DFT results

Q: What does r2SCAN + spin-orbit coupling give for tetragonal AlSnSe2 (space group I4/mcm, tetragonal) (remark: The undoped crystal's own electrons and holes change the coefficient by 10 μV/K or more up to 10²¹ per cm³ at 300 K, up to 10²¹ at 600 K and up to 10²¹ at 900 K, and the second set's often at heavier doping and lower temperature too. Those values, of which some even have their sign reversed, hang on the overlap, and on giving electrons and holes the same relaxation time. r2SCAN can close a real gap. HSE06 gives these bands no gap)?
A: The ratio of a-axis electrical conductivity to relaxation time at room temperature without doping is 110 ×10¹⁸ per Ω m s, the ratio of a-axis electrical conductivity to relaxation time at 600 K without doping is 100 ×10¹⁸ per Ω m s, the ratio of a-axis electrical conductivity to relaxation time at 900 K without doping is 100 ×10¹⁸ per Ω m s, the σcc/τ at zero doping and T = 300 K is 530 ×10¹⁸ per Ω m s, the σcc/τ at zero doping and T = 600 K is 530 ×10¹⁸ per Ω m s and the σcc/τ at zero doping and T = 900 K is 530 ×10¹⁸ per Ω m s.

Q: What does r2SCAN+rVV10 give for tetragonal Rb4LiSc2CuP4 (space group P-42m, tetragonal)?
A: The magnetic moment is 0.00 μB/atom.

Task: estimate the SOGGA11 result for a neutral H_i center in tetragonal TaW7 (space group P-4m2, tetragonal) (cell size N_atoms = 32).
Answer: N(E) within ~0.4 eV of EF 0.467 states/eV per atom

Q: What does DFT (r2SCAN) give for monoclinic ErZn11Al (space group C2/m, monoclinic)?
A: The ΔHf is -0.20 eV/atom.

Q: What does hybrid DFT (HSE06) give for tetragonal NdCrOTe (space group P4/nmm, tetragonal) (remark: 4f levels left out)?
A: The calculated band gap Eg is 1.62 eV.

Task: estimate the hybrid DFT (HSE06) result for Te_As–Te_As in zinc-blende aluminum arsenide (space group F-43m, cubic) (remark: the host may rearrange around Te_As–Te_As(0)).
Answer: pair binding energy (isolated defects minus complex) for Fermi level at the conduction band minimum -0.01 eV and pair binding energy (isolated defects minus complex) for neutral defects -0.01 eV

Task: estimate the DFT (r2SCAN) result for the (201) surface of SrAl2ThO6 (space group P4/mmm).
Answer: surface energy 1.66 J m-2

Task: estimate the r2SCAN+D4 result for trigonal tungsten sulfoselenide (space group P-3m1, trigonal).
Answer: Debye velocity vD 1.57 km s⁻¹, max. P-wave velocity VP over all directions 5.19 km s⁻¹, slowest speed of sound in any crystal direction 0.88 km s⁻¹, acoustic impedance Z (polycrystal) 27.4 MRayl and κ_min (Cahill, 300 K) 0.52 W/(m K)

Q: What does r2SCAN+rVV10 give for orthorhombic platinum dioxide (space group Cmce, orthorhombic)?
A: The SOC-corrected cohesive energy is 4.38 eV/atom.

Task: estimate the LDA+U result for tetragonal gadolinium cuprate (space group I4/mmm, tetragonal).
Answer: N(E) within ~0.2 eV of EF 0.133 states/eV per atom, near-EF spin polarization 25.96 % and largest atomic spin magnetic moment 6.830 μ_B

Task: estimate the r2SCAN+rVV10 result for monoclinic C12H14N2O6S (space group C2/c, monoclinic).
Answer: Vzz at the N nucleus -10.4 ×10²¹ V/m², EFG asymmetry parameter η at the N site 0.19, N quadrupolar coupling constant CQ (absolute value) 5.13 MHz, highest nuclear quadrupole resonance frequency of nitrogen 4.10 MHz, Vzz at the S nucleus -6.52 ×10²¹ V/m² and EFG asymmetry parameter η at the S site 0.56

Q: What does r2SCAN + spin-orbit coupling give for tetragonal CaVMnP2 (space group I-4m2, tetragonal)?
A: The MAE/V is 0.44 MJ/m³, the E_MAE is 0.12 meV per magnetic atom, the anisotropy field is 4.3 T, the hardness parameter κ is 2.90, the theoretical limit of the magnetic energy product (BH)_max is 13 kJ/m³ and the spin magnetization μ₀M is 0.26 T.

Q: What does HSE06 + spin-orbit coupling give for BaSr2Bi2 (space group P-3m1)?
A: The intrinsic S at 600 K is -494 μV/K and the intrinsic S at 900 K is -376 μV/K.

Q: What does r2SCAN+U give for monoclinic SrCoF5 (space group C2/c, monoclinic)?
A: The Co quadrupolar coupling constant CQ (absolute value) is 152 MHz and the highest nuclear quadrupole resonance frequency of cobalt is 32.1 MHz.

Q: What does r2SCAN+U and HSE06 give for BaGd2NiO5 (space group Immm)?
A: The ion-clamped dielectric constant is 4.24, the ionic permittivity is 20.1, the optical index n is 2.06, the Δn is 0.041, the normal-incidence reflectivity from ε∞ is 0.120 and the electronic polarizability is 15.7 Å³ per formula unit.

Q: What does r2SCAN+rVV10 give for C8H20I4N2Pb (space group P21/c)?
A: The average volume of nitrogen atoms by Bader partitioning is 12.9 Å3, the average volume of hydrogen atoms by Bader partitioning is 6.1 Å3, the average volume of lead atoms by Bader partitioning is 26.6 Å3, the average volume of carbon atoms by Bader partitioning is 9.0 Å3 and the average volume of iodine atoms by Bader partitioning is 53.2 Å3.

Task: estimate the DFT (r2SCAN) result for the Pt 4f core level of B19 VPt (reference: platinum, in space group 225).
Answer: core-level binding energy referenced to the Fermi level 72.16 eV, core-level ΔEb 1.09 eV, core-level binding energy shift due to initial-state effects 0.56 eV and BE shift due to core-hole screening 0.52 eV

Q: What does r2SCAN + spin-orbit coupling give for hole carriers in hexagonal CoAuS2 (space group P63/mmc, hexagonal) (remark: The undoped crystal's own electrons and holes change the coefficient by 10 μV/K or more up to 10¹⁹ per cm³ at 600 K and up to 10²⁰ at 900 K, and the second set's often at heavier doping and lower temperature too. Those values, of which some even have their sign reversed, hang on the gap, and on giving electrons and holes the same relaxation time. r2SCAN usually makes a gap too narrow. HSE06 gives these bands a gap of 1.17 eV)?
A: The S at carrier concentration 1e+18 cm⁻³ and T = 300 K is 511 μV/K, the S at carrier concentration 1e+19 cm⁻³ and T = 300 K is 316 μV/K and the S at carrier concentration 1e+20 cm⁻³ and T = 300 K is 144 μV/K.

Task: estimate the vdW-DF-cx result for alpha-BiB3O6 (space group C2).
Answer: K0 45 GPa
Experiment gives it a bulk modulus of 38 GPa (high-pressure powder XRD).

Q: What does r2SCAN + spin-orbit coupling give for cubic TaAu3Po4 (space group P-43m, cubic)?
A: The valence-band ΔSO is 0.99 eV, the spin-orbit-induced spin splitting in the valence band is 1 meV and the spin splitting of the conduction band is 0.00 meV.

Task: estimate the DFT (PBEsol) result for monoclinic SnHg2Zn3Se6 (space group C2, monoclinic).
Answer: ΔHf -0.32 eV/atom

Task: estimate the r2SCAN+rVV10 result for InC (space group Pcc2).
Answer: ρ_calc 6.01 g/cm³, formation energy ΔEcp relative to the most competing phases 18 meV atom⁻¹, E_coh per atom 5.16 eV/atom and density of states at the Fermi energy 0.23 per eV per atom

Task: estimate the DFT (PBEsol) result for Mo2Si (space group P-31m) (-0.75% biaxial strain in the (0001) plane).
Answer: N(E) within ~0.2 eV of EF 0.458 states/eV per atom, ΔE vs. the undeformed cell 0.697 meV atom⁻¹ and direction-averaged in-plane stress σip (positive for tension) -0.794 GPa

Q: What does HSE06 + spin-orbit coupling give for SrAg2SnS4 (space group I222)?
A: The σ/τ (undoped, 600 K) is 5.7e-05 ×10¹⁸ per Ω m s and the σ/τ (undoped, 900 K) is 0.0037 ×10¹⁸ per Ω m s.